Computed values

We ran r2SCAN meta-GGA on SnNi9Fe2 in P4/mmm and found that its volume per atom is 11.4 Å³/atom.
We ran Stillinger-Weber (force field) on Zn3Hg2Cd3S8 in P3m1 (-1% uniaxial strain along [0001]) and found that its volume per atom is 22.8 Å³/atom.
When In3Ir4Fe in P4/mmm (-1.2% biaxial strain in the (001) plane) is calculated with DFT-LDA, the volume per atom is 15.2 Å³/atom.
When YNaK2Cl6 in R-3 (-3% biaxial strain in the (0001) plane) is calculated with r2SCAN meta-GGA, the volume per atom is 28.1 Å³/atom.
We ran r2SCAN meta-GGA on a randomly mixed alloy of VxCr1−xB2 (x = 0.75) in P6/mmm and found that its volume per atom is 7.8 Å³/atom.
We ran DFT (PBEsol) on Hg2CuBSe4 in I-4 and found that its volume per atom is 21.9 Å³/atom.
When ZnTe in F-43m (-1% biaxial strain in the (001) plane) is calculated with r2SCAN+D3(BJ)+SOC, the volume per atom is 27.8 Å³/atom. Experimentally, unstrained ZnTe (F-43m) has a volume of 28.22 Å³/atom (diffraction).
When PtRb2C2 in P-3m1 is calculated with rMS-RPBEl, the volume per atom is 28.4 Å³/atom. When it is measured, the volume is 26.08 Å³/atom (diffraction).
When InSbF6 in C2/m is calculated with DFT (PBEsol), the volume per atom is 18.0 Å³/atom.
We ran r2SCAN meta-GGA on CoFeMn2 in P4/nmm and found that its volume per atom is 12.7 Å³/atom.
We ran GAM on K2MgSnS4 in I-42m and found that its volume per atom is 26.5 Å³/atom.
We ran PET-MAD-S 1.6 (machine-learned potential) on Sc4Te3Se in Cmmm and found that its volume per atom is 24.1 Å³/atom.
When Rh2Nb5Ta in P-4m2 is calculated with r2SCAN meta-GGA, the volume per atom is 17.0 Å³/atom.
When CuBaCsBr4 in P21/m is calculated with r2SCAN+rVV10, the volume per atom is 33.0 Å³/atom.
When YAsS4 in P-1 is calculated with r2SCAN+rVV10, the volume per atom is 24.5 Å³/atom.
We ran r2SCAN meta-GGA on cubic RuSe2 and found that its volume per atom is 17.7 Å³/atom. In the lab, it shows a volume of 17.42 Å³/atom (diffraction).
When ThFe4Sb12 in Im-3 is calculated with r2SCAN meta-GGA, the volume per atom is 22.2 Å³/atom.
We ran SevenNet-l3i5 (machine-learned potential) on BiCaSe2F in P4/nmm and found that its volume per atom is 24.4 Å³/atom.
We ran r2SCAN meta-GGA on W2NdKO8 in C2/m and found that its volume per atom is 14.0 Å³/atom. Experimentally, W2NdKO8 (C2/m) has a volume of 13.91 Å³/atom (diffraction).
When NbInS2 in P63/mmc is calculated with r2SCAN meta-GGA, the volume per atom is 20.9 Å³/atom.
When Bi2SrSb in P4/mmm is calculated with r2SCAN+rVV10, the volume per atom is 30.7 Å³/atom.
When Y4PNS2 in P2/m is calculated with LAK, the volume per atom is 20.6 Å³/atom.
We ran r2SCAN+U on FeBa2TeO6 in C2/m and found that its volume per atom is 14.3 Å³/atom.
When Cu2RbCs3P2 in Pm (-2.4% biaxial strain in the (100) plane) is calculated with DFT (PBEsol), the volume per atom is 30.1 Å³/atom.